Ionization potential
- hydrogen: 13.60 eV
- helium: 24.59 eV
- lithium: 5.39 eV
- beryllium: 9.32 eV
- boron: 8.30 eV
- carbon: 11.26 eV